HSE06 gives cotunnite-type CdF2 (+2% (010) biaxial strain) an a-axis length of 5.965 Å, a unit-cell parameter b of 3.572 Å, a c of 7.192 Å, a calculated density of 6.520 g cm⁻³, a mean NN distance of 2.329 Å and a shortest F nearest-neighbour distance of 2.327 Å. When unstrained CdF2 (Fm-3m) is measured, the density is 6.33 g/cm³ (298 K).
r2SCAN+rVV10 predicts that monoclinic BaAu2GeTe2Se2 in C2, #5 has a heat of formation of -0.66 eV atom⁻¹.
r2SCAN+rVV10 predicts that triclinic C6H7NS in P-1, #2 has a VB1–VB2 splitting of 0.00 eV.
HISS gives the orthorhombic Ca4AgCuN2 (110) surface in Amm2, #38 (4.3-Å-thick slab) (remark: doubtful: it includes the strain energy of another functional's geometry) a surface energy of 1.41 J/m2.
r2SCAN predicts that monoclinic K2S2O7 in C2/c, #15 has a mh* along c of 16 m0 and a m*h,b of 39 m0.
r2SCAN predicts that triclinic Cu3Nb2O8 in P-1, #2 (remark: without LO-TO splitting) has an ω_max(Γ) of 869 cm⁻¹. Experimentally, it has a highest zone-centre phonon of 886 cm⁻¹ (powder, 295 K, Raman).
r2SCAN gives PuNi3-type ThFe3 in R-3m a n(Th 6d) per atom summed over filled states of 3.2, a DOS-weighted average of E − EF over occupied Th 6d states of -2.62 eV, a n(Th 5f) per atom summed over filled states of 0.6, a DOS-weighted average of E − EF over occupied Th 5f states of -1.60 eV, a n(Fe 3d) per atom summed over filled states of 6.7 and a DOS-weighted average of E − EF over occupied Fe 3d states of -2.57 eV.
r2SCAN gives Nb3Ru4Ga in R-3m a L* value of 81, an a* coordinate in CIELAB color space of 0.00, a color parameter b* of 0.00 and a C* value in CIELAB color space of 0.00.
r2SCAN predicts that trigonal ZnSiTeO6 in P-31c, #163 has a highest lattice vibrational frequency of 824 cm⁻¹, a mean vibrational frequency of 450 cm⁻¹, a Debye temperature from the mean phonon frequency of 864 K, a width of the largest phonon bandgap of 30 cm⁻¹, a phonon zero-point energy EZP of 83.8 meV atom⁻¹ and a constant-volume specific heat capacity at 298 K of 0.475 kJ/(kg K).
r2SCAN predicts that the trigonal Sr3Mn2WO9 (01-11) surface in P-3m1, #164 (Sr3O3-terminated, with Mn2WO6 beneath and, on the other side, Mn2WO6-terminated, with Sr3O3 beneath) has a surface energy γ̄ (mean of top and bottom surfaces) of 1.20 J/m2 and an average of the principal surface stresses (mean of both faces, tension positive) of 2.3 N/m.
r2SCAN gives cubic YMgNiZn in F-43m, #216 a C11 of 115 GPa, a C12 of 55.9 GPa and a C44 of 37.7 GPa.
r2SCAN+rVV10 with HSE06 band edges gives tetragonal Ba2PbO4(001) deposited on cubic BaSnO3(110), coincidence cell 3 a barrier height for holes going from Ba2PbO4 to BaSnO3 of 1.34 eV and a barrier height for electrons going from BaSnO3 to Ba2PbO4 of 1.17 eV.
r2SCAN+U shifted to the HSE06 gap predicts that rhombohedral Na3Sc3VO8 in R-3m, #166 has an energy at which direct absorption first reaches 1 per micrometre of 3.08 eV, a calculated absorption edge offset above Eg of 0.11 eV, an energy at which direct absorption first reaches 10 per micrometre of 4.79 eV, a linear absorption coefficient (direct transitions, 589 nm) of 0.00 per μm and an ideal solar cell efficiency for a 0.5 μm thick absorber with direct absorption only of 1.2 %.
r2SCAN gives tetragonal LaMg9Pt2 in I4_1/amd, #141 a L* value of 85, an a* coordinate in CIELAB color space of 0.00, a color parameter b* of 6 and a C* value in CIELAB color space of 6.
PBE0 gives orthorhombic Ba2Tc3O8 in Cmmm, #65 a calculated Eg (direct) of 2.92 eV, a calculated density of 7.10 g cm⁻³ and an energy relative to the most stable decomposition products of 66 meV atom⁻¹.
HSE06 predicts that antiperovskite FeCo3N has a D(E) averaged from about 0.2 eV below to about 0.2 eV above EF of 0.083 states/eV per atom, a spin polarization around the Fermi energy of -22.54 % and a maximum local spin moment of 3.406 μ_B.